1. B3 V2 in Cmcm, compare: mixture: LDA LDA equilibrium volume 7.94 Å³ per atom, energy of formation ΔEf (DFT-LDA) -0.863 eV per atom; vs measured: volume 8.41 Å³/atom (diffraction), formation enthalpy -345.18 kJ/mol (298 K)
2. Mo1 Rb2 Se4 in Pnma, compare: mixture: LDA LDA equilibrium volume 29.86 Å³ per atom, energy of formation ΔEf (DFT-LDA) -0.791 eV per atom
3. Pd4 Si4 Y3 in Immm, compare: mixture: LDA LDA equilibrium volume 16.93 Å³ per atom, energy of formation ΔEf (DFT-LDA) -1.043 eV per atom
4. Cd1 Cs1 Te3 Y1 in R3m, compare: structure: LDA LDA equilibrium volume 35.43 Å³ per atom, energy of formation ΔEf (DFT-LDA) -1.056 eV per atom
5. Ca2 O7 Sr1 Zr2 in Cmc2_1, compare: mixture: LDA LDA equilibrium volume 13.30 Å³ per atom, energy of formation ΔEf (DFT-LDA) -3.586 eV per atom
6. Ge1 S2 Sr1 in P2_1/m, compare: mixture: LDA LDA equilibrium volume 27.63 Å³ per atom, energy of formation ΔEf (DFT-LDA) -1.242 eV per atom
7. Pd2Si in P-62m, compare: elements: LDA LDA equilibrium volume 13.56 Å³ per atom, energy of formation ΔEf (DFT-LDA) -0.771 eV per atom; vs measured: volume 13.94 Å³/atom (diffraction), formation enthalpy -240 kJ/mol (298 K)
8. lithium phosphide in Fm-3m, compare: structure: LDA LDA equilibrium volume 12.20 Å³ per atom, energy of formation ΔEf (DFT-LDA) -0.746 eV per atom; vs measured: Li3P (P63/mmc): volume 14.63 Å³/atom (167 K, diffraction)